First-principles data

crystal	symmetry	system	measured	method	remark	result
amorphous Al73La16Ti11 oxide	-	-	-	r2SCAN+rVV10	a learned potential made the glass; this method failed its lab check; its conductivities tend to be low	Allen–Feldman thermal conductivity κAF at 300 K 1.12 W/(m·K); thermal diffusivity (300 K) 0.465 mm²/s
Ba2CaTeO6	Fm-3m	N on O's site	-	hybrid DFT (HSE06)	-	trap level Et − Ev (+/0) 1.26 eV; trap depth Ec − Et (+/0) 3.97 eV; trap level Et − Ev (0/-) 2.29 eV; trap depth Ec − Et (0/-) 2.93 eV
NiAu2AgIn2	R3m, no. 160	-	-	PBEsol+DMFT	-	largest persistent d-electron local moment in the paramagnet 0.279 Bohr magnetons; maximum equal-time d-shell moment 1.002 Bohr magnetons; m*/m_band 1.620
strontium pyroborate	P21/c, no. 14	at 600 K	-	DFT (r2SCAN)	-	upper cut-off frequency enclosing 50% of the integrated spectral thermal conductivity κ(ω) for 100 nm grains 49 cm⁻¹; upper cut-off frequency enclosing 90% of the integrated spectral thermal conductivity κ(ω) for 100 nm grains 160 cm⁻¹
Ca2Cu7Zn	P-4m2, no. 115	-	-	DFT (r2SCAN)	-	optical dielectric constant (real part, 633 nm) -15; absorptive part ε2 of the complex permittivity for 633 nm light 8.2
Ba2CuGa2	C2/m, no. 12	-	-	DFT (r2SCAN)	-	average Bader volume of Ba 30.0 Å3; average Bader volume of Cu 21.8 Å3; average Bader volume of Ga 29.4 Å3
Sr3Cr2O8	C2	-	-	r2SCAN+U	-	elastic tensor component C11 123 GPa; elastic tensor component C12 56.5 GPa; elastic tensor component C13 64.9 GPa; elastic tensor component C22 125 GPa; elastic tensor component C23 64.5 GPa; elastic tensor component C33 204 GPa
Mg2NiAu	P4/mmm, no. 123	-	-	DFT (r2SCAN)	-	dip position in the reflection spectrum 630 nm; reflectance at the local minimum of the reflection spectrum 56 %
MgLaCuGa	F-43m, no. 216	substitutional In impurity at the Mg site (In_Mg), 1 in 8	-	DFT (r2SCAN)	-	lattice constant a 6.996 Å; average distance from the dopant site to its 8 nearest neighbors 3.072 Å; relative change in volume per atom -0.024 %
PdTeBrCl	P-1	-	-	r2SCAN+rVV10	-	hole DOS effective mass 2.7 mₑ; effective density of states in the valence band at 300 K 1.1e+20 per cm³; E(VB) − E(VB−1) 0.07 eV
SrRhSi2	P21/m	-	-	DFT (r2SCAN)	-	interband ε2 at 3 eV 11; interband ε2 at 5 eV 7.1
Ta3VN4	P-6m2	-	-	SG4	-	shear modulus (VRH average) 253.5 GPa; Young's modulus E in the Hill approximation 614.9 GPa; elastic tensor component C11 660.6 GPa; elastic tensor component C12 206.4 GPa; elastic tensor component C13 155.5 GPa; elastic tensor component C33 867.5 GPa
sillimanite (Al2SiO5)	-	-	band gap = 9.1 eV (single crystal, XPS valence edge plus core-level electron energy loss onset)	hybrid DFT (HSE06)	-	computed band-gap energy 7.07 eV
FrRb2PtO4	Immm, no. 71	-	-	DFT (r2SCAN)	-	E_above_hull 0.0 meV/atom; volumetric mass density 6.15 g cm⁻³; formation enthalpy with spin-orbit coupling -1.193 eV/atom
TiW3	P4/mmm, no. 123	-	-	DFT (r2SCAN)	-	SC gap 0.14 meV; spread in the pairing gap Δ 46 %; London magnetic penetration depth 33 nm; coherence length ξ 620 nm; electronic specific heat coefficient γ including electron-phonon enhancement 12 mJ/(K² mol of formula units); Fermi-level density of states g(EF) summed over spin 0.85 per eV per atom
silicon pyrophosphate	P63/m, no. 176	substitutional vanadium impurity at the Si site	-	hybrid DFT (HSE06)	-	trap level Et − Ev (+/0) 1.42 eV; trap depth Ec − Et (+/0) 6.77 eV; trap level Et − Ev (0/-) 3.49 eV; trap depth Ec − Et (0/-) 4.69 eV; trap level Et − Ev (-/2-) 6.77 eV; trap depth Ec − Et (-/2-) 1.42 eV
Ag21Ge44Te35 glass (at.%)	-	-	-	r2SCAN+rVV10	a learned potential made the glass	harmonic specific heat at 500 K 0.248 J/(g K); harmonic specific heat at 600 K 0.249 J/(g K)
NiCuZn5	P4/mmm, no. 123	-	-	DFT (r2SCAN)	-	DOS(EF) 0.34 per eV per atom
MgMnPd6	I4mm, no. 107	-	-	DFT (r2SCAN)	-	lattice constant a 3.921 Å; c 15.66 Å
MoRe7Al4	P4mm, no. 99	-	-	DFT (r2SCAN)	-	shear modulus μ 137 GPa; E-modulus 351 GPa
rubidium tungstate	C2/m, no. 12	substitutional Sr impurity at the Rb site (Sr_Rb), site 4i at 0.34 0 0.26	-	r2SCAN with HSE06 band edges	-	number of unpaired electrons (q = +1) 0.00; number of unpaired electrons (q = 0) 1; number of unpaired electrons (q = -1) 0.00
Li2TlMnCl6	P-1, no. 2	-	-	r2SCAN+U+rVV10 shifted to the HSE06 gap	-	n(589 nm) at 48° from the a axis 1.70; refractive index at 589 nm in a direction 29° from the b axis 2.15; refractive index (589 nm, 31° from c) 2.40
cesium orthotitanate	C2/m, no. 12	-	-	DFT (PBEsol)	doubtful	effective mass of electrons 1.90 mₑ
Cu5Zn2Al	I4/mmm, no. 139	-	-	hybrid DFT (HSE06)	without LO-TO splitting	highest-frequency Γ mode without LO–TO splitting 279 cm⁻¹